First-principles data

* tetragonal FeCu2Ga4 (#139), -1% biaxial strain in the (100) plane: PBEsol average DOS within approximately ±0.2 eV of the Fermi level 0.470 states/eV per atom, E_strained − E_unstrained 2.266 meV/atom, average in-plane stress (tensile positive) -2.651 GPa
* 1:2 ordered perovskite Ba3MgNb2O9: r2SCAN one-dimensional rms displacement of Ba atoms at 298 K 0.076 Å, one-dimensional rms displacement of Mg atoms at 298 K 0.071 Å, one-dimensional rms displacement of Nb atoms at 298 K 0.056 Å, one-dimensional rms displacement of O atoms at 298 K 0.083 Å
* monoclinic Fe4Ti2O9 (#9): r2SCAN magnetic moment per atom 0.0 μB per atom
* LiBa2AgH6 (Fm-3m): HSE06 calculated bandgap energy 2.1 eV
* tetragonal RhPtAl2 (#139): PBEsol atomic volume 14 Å3/atom
* monoclinic C13H14O5 (#4): r2SCAN+rVV10 shifted to the HSE06 gap zero-frequency electronic refractive index 1.66, electronic dielectric constant 2.77, optical constant n at 589 nm 1.69, double refraction at long wavelengths 0.045, birefringence (λ = 589 nm) 0.052, Abbe number 42
* ZnInGaO4 (Cmcm), (110) surface, ending in ZnGa over O, from the bulk band edges: r2SCAN conduction band minimum below the vacuum level 4.9 eV
* InTe2Se (P21/m): r2SCAN+rVV10 single-crystal elastic constant C44 5.6 GPa, single-crystal elastic constant C55 5.3 GPa, single-crystal elastic constant C66 26.5 GPa, single-crystal elastic constant C15 1.9 GPa, single-crystal elastic constant C25 1.7 GPa, single-crystal elastic constant C35 3.3 GPa
* rhombohedral MgIn2Te4 (#166), at 300 K: r2SCAN+rVV10 lattice component of thermal conductivity (κl) 3.5 W m-1 K-1, lattice thermal conductivity without isotope scattering 3.5 W m-1 K-1, κL at 100 nm grain size 2.3 W m-1 K-1, phononic thermal diffusivity 3.0 mm²/s, volumetric heat capacity at constant volume 1.17 MJ/(m³ K), anharmonic phonon linewidth as a percentage of phonon frequency (weighted by heat capacity) 3.8
* orthorhombic Mg2BN2Cl (#61): r2SCAN root-mean-square displacement of nitrogen atoms along a at 298 K 0.094 Å, u_rms(N) along b at 298 K 0.085 Å, rms displacement of N along c at 298 K 0.087 Å, root-mean-square displacement of chlorine atoms along a at 298 K 0.121 Å, u_rms(Cl) along b at 298 K 0.110 Å, rms displacement of Cl along c at 298 K 0.110 Å
* Ca2UH8 (Immm): r2SCAN shifted to the HSE06 gap n (E ∥ a, λ = 589 nm) 2.51, RI at 589 nm (along b) 2.32, c-axis refractive index at 589 nm 2.27
* orthorhombic KNO2 (#44): RPA@r2SCAN E_form -1.0 eV per atom; vs lab value: KNO2 (phase not stated): formation enthalpy -88.5 kcal/mol, or -0.959 eV/atom (298 K)
* SrNb2O6 (010) [P21/c]/GaP (110) [F-43m] heterostructure: r2SCAN+rVV10 with HSE06 band edges valence band step from GaP to SrNb2O6 -3.04 eV, conduction band step from GaP to SrNb2O6 -0.74 eV
* Sc4SiTe3 (P2/c): r2SCAN+rVV10 E_form -1.3 eV per atom
* TaWB3 (Cmcm): r2SCAN ε1 at 633 nm -15, dielectric loss factor ε″ at 633 nm wavelength 30
* tetragonal Mg3PtAg2 (#123): r2SCAN average Bader volume of Mg 5.8 Å³, average Bader volume of Pt 29.1 Å³, average Bader volume of Ag 28.2 Å³
* tetragonal BaCu2AlS4 (#121): PBEsol (remark: without LO-TO splitting) maximum zone-center phonon frequency (no LO-TO splitting) 447 cm-1
* tetragonal Ag2HgSiS4 (#121): r2SCAN+rVV10 compression modulus 67 GPa
* C2H7NS (Cc), at 4.5 GPa: HSE06+BSE exciton binding energy (lowest direct state) 0.989 eV, lowest dipole-allowed exciton energy 4.653 eV, refractive index at 589 nm including excitonic effects 1.956
* cubic Pd5Cu5B2 (#216): r2SCAN atomic volume 12 Å3/atom; vs lab value: volume 12.15 Å³/atom (293 K, diffraction)
* orthorhombic KCu2H3 (#63): r2SCAN magnitude of the Cu quadrupole coupling constant 39.4 MHz, position of the highest-frequency peak in the copper NQR spectrum 22.8 MHz
* cubic Ba2ScVO6 (#225): HSE06 calculated direct gap Eg^dir 2.75 eV, calculated band gap with SOC 2.69 eV
* orthorhombic BiCoGeO5 (#19): r2SCAN+U+rVV10 density 7.95 g/cm3, decomposition energy (negative if stable) 27 meV/atom
* orthorhombic CuMg14CoO16 (#47): r2SCAN+U E above hull 14 meV/atom, density 4.00 g/cm3